Laboratory data

| compound | unit cell volume [Å³], experimental |
|---|---|
| DyCo3B2 (P6/mmm, 6 atoms per cell, X-ray diffraction) | 66 |
| Cs (Im-3m, 2 atoms per cell, 78 K, diffraction) | 223 |
| CeHSO5 (P21/c, Z = 4, 293 K, diffraction) | 377 |
| ScB2 (P6/mmm, Z = 1, single crystal, 213 K, single-crystal X-ray diffraction) | 30 |
| C10H10Cl10Cu3N2 (P-1, 35 atoms per cell, 150 K, diffraction) | 522 |
| SrI2(H2O)6 (P321, Z = 1) | 274 |
| CaB3H7O9 (P-1, 40 atoms per cell, diffraction) | 350 |
| Sr5Nb5O17 (Pnn2, Z = 2, 296 K, diffraction) | 736 |
| Fe2GeO4 (spinel, Fd-3m, Z = 8, X-ray powder diffraction) | 594 |
| C11H11O2 (P-1, 48 atoms per cell, 296 K, diffraction) | 462 |
| YAl3 (P63/mmc, Z = 2) | 156 |
| NdNiSn (Pnma, 12 atoms per cell, X-ray powder diffraction) | 258 |
| Bi4S3 (ikunolite, R-3m, hexagonal axes, Z = 3, natural mineral, about 8% of S replaced by Se) | 584 |
| K2NiP2 (Cmcm, Z = 4, diffraction) | 495 |
| WC (simple hexagonal, P-6m2, Z = 1, 298 K) | 21 |
| Bi2S3 (Pnma, 20 atoms per cell, diffraction) | 507 |